Calculated properties

Task: estimate the r2SCAN result for BeMgS2 [Cm, No. 8] (at 300 K).
Answer: frequency below which heat is carried (50%) 87 cm-1 and frequency below which heat is carried (90%) 211 cm-1

Task: estimate the r2SCAN result for CuGe4IrLa2 [Amm2, No. 38].
Answer: unscreened plasma energy of free electrons 3.46 eV, least unscreened plasma energy over polarisations 2.08 eV, lowest plasmon 15.27 eV, plasmonic quality −ε1/ε2 at 633 nm 0.01, sunlight absorbed by an opaque piece 45 % and daylight through a 10 nm film 30 %

Task: estimate the HSEsol result for AlCd15PTe31Zn16 [Cm, No. 8].
Answer: formation energy -0.5 eV per atom

Task: estimate the HSE06+D3(BJ) result for AlB2N2P [P3m1, No. 156].
Answer: density of states within about 0.4 eV of the Fermi level 0.050 states/eV per atom, shear modulus (Hill average) 55.41 GPa, Young's modulus (Hill average) 140.6 GPa, elastic constant C11 532.3 GPa, elastic constant C12 151.9 GPa and elastic constant C13 4.12 GPa

Task: estimate the r2SCAN result for Sr4PbSe5 [I4/m].
Answer: lattice constant a 9.901 Å, lattice constant c 6.249 Å, density 5.165 g/cm³, mean distance to the nearest neighbour 3.120 Å and mean distance from Se to its 6 nearest neighbours 3.129 Å

Q: What does HSE06+D3(BJ) give for C10H6N4O4 [Fmmm, No. 69] (at 0.5 GPa)?
A: The volume is 9 Å³ per atom.
Experiment gives C10H6N4O4 (Fmmm) at ambient pressure a volume of 9.86 Å³/atom (293 K, diffraction).

Task: estimate the r2SCAN result for Hf4N3 [I4/mmm, No. 139].
Answer: elastic constant (C11) 341 GPa, elastic constant (C12) 240 GPa, elastic constant (C13) 142 GPa, elastic constant (C33) 408 GPa, elastic constant (C44) 140 GPa and elastic constant (C66) 84.4 GPa

Task: estimate the r2SCAN+rVV10 result for a (001)-oriented GeLa4Sb2Se surface [P2/m, No. 10] (top layer half a layer of GeSe, then 2 La).
Answer: tensile surface stress averaged over directions -0.5 N/m

Q: What does r2SCAN give for IrO6YZr [Pca21, No. 29]?
A: The formation energy is -2.6 eV per atom.

Q: What does r2SCAN give for Pd3PtS6Tl2 [P-3m1, No. 164]?
A: The calculated least direct gap is 1.25 eV and the calculated band gap with spin-orbit coupling is 0.87 eV.

Task: estimate the r2SCAN+rVV10 shifted to the HSE06 gap result for BiK3S6Y2 [C2/m, No. 12].
Answer: refractive index at long wavelengths 2.31, electronic permittivity 5.35, refractive index at 589 nm 2.44, birefringence at long wavelengths 0.148, birefringence at 589 nm 0.187 and Abbe number 14

Task: estimate the PBEsol+DMFT result for YNi2C2 [Fddd].
Answer: largest lasting moment of a d shell in the paramagnet 0.057 μB, largest instantaneous moment of a d shell 1.109 μB and mass enhancement of the quasiparticles 1.120

Q: What does r2SCAN+rVV10 give for the β-gallia-structured Ga2O3(100)/In(101) interface?
A: The spacing is 2.94 Å.

Task: estimate the r2SCAN+rVV10 result for BH4P [P212121, No. 19].
Answer: magnetic moment 0.0 μB per atom

Task: estimate the r2SCAN+U+rVV10 result for Cl4VZn [P2/m, No. 10].
Answer: layer thickness between outermost nuclei 2.76 Å, layer strain when freed 0.0 %, layer spacing in the crystal 5.78 Å and shortest contact between layers 3.67 Å

Task: estimate the r2SCAN result for Eu2N8Si5 [Pmn21, No. 31].
Answer: energy above hull 0.0 meV/atom, cohesive energy 5.78 eV/atom and density 5.11 g/cm³

Q: What does r2SCAN shifted to the HSE06 gap give for AsLiS3Sr [P21/c, No. 14]?
A: The refractive index at long wavelengths is 2.29, the electronic permittivity is 5.24, the refractive index at 589 nm is 2.43, the birefringence at long wavelengths is 0.179, the birefringence at 589 nm is 0.204 and the onset of direct absorption at 1 per μm is 2.99 eV.

Task: estimate the HSE06 result for PdHfO2 [R-3m].
Answer: calculated least direct gap 0.46 eV

Task: estimate the r2SCAN result for InKRb2Sb2 [Ibam, No. 72].
Answer: bulk modulus 13 GPa

Task: estimate the r2SCAN result for ZrOsAs [P-62m].
Answer: formation energy -0.7 eV per atom

Q: What does HSE06 give for F4In2Pb [I4/mmm, No. 139]?
A: The calculated band gap is 1.2 eV.

Q: What does r2SCAN + spin-orbit coupling give for GeLuS3Tl [P21/m, No. 11]?
A: The valence spin splitting is 0.00 meV, the valence spin splitting coefficient α is 0.00 eV Å, the conduction spin splitting is 0.00 meV and the conduction spin splitting coefficient α is 0.00 eV Å.

Q: What does r2SCAN give for IrO6ScY [P-31c, No. 163] (at 300 K)?
A: The lattice thermal conductivity (a) is 7.5 W/(m K), the lattice thermal conductivity (b) is 7.5 W/(m K) and the lattice thermal conductivity (c) is 5.7 W/(m K).

Q: What does PBEsol+D3(BJ) give for AsCsMg2NaSb [Imm2, No. 44]?
A: The electron effective mass is 0.13 electron masses.

Q: What does PBEsol give for AsGa4P2Sb [P-4m2, No. 115]?
A: The electron effective mass is 0.05 electron masses.

Task: estimate the r2SCAN result for AlCr4Si [P4/mmm, No. 123].
Answer: mean interband ε2 from 800 to 2500 nm 23

Task: estimate the r2SCAN result for CdSr4Zn [P4/mmm, No. 123].
Answer: energy above hull 7 meV/atom, cohesive energy 1.80 eV/atom and density 3.75 g/cm³

Q: What does r2SCAN+rVV10 give for MnAsSe4 [C2/m]?
A: The magnetic moment is 0.4 μB per atom.

Task: estimate the r2SCAN+rVV10 result for C20H18N4O12S2 [P-1, No. 2].
Answer: energy above hull 194 meV/atom, cohesive energy 5.04 eV/atom and density 1.76 g/cm³

Q: What does r2SCAN give for Pb3TeZr5 [P63/mcm, No. 193]?
A: The elastic constant (C11) is 195 GPa, the elastic constant (C12) is 74.1 GPa, the elastic constant (C13) is 58.4 GPa, the elastic constant (C33) is 155 GPa and the elastic constant (C44) is 53.2 GPa.

Q: What does r2SCAN+rVV10 give for Ba2F2Se [I4/mmm, No. 139]?
A: The energy above hull is 15 meV/atom, the cohesive energy is 5.26 eV/atom and the density is 5.42 g/cm³.

Q: What does HSE06 give for PbSnS2 [Amm2] (-0.5% biaxial strain in the (001) plane) (remark: doubtful)?
A: The hole mass (harmonic mean over directions) is 0.209 m_e.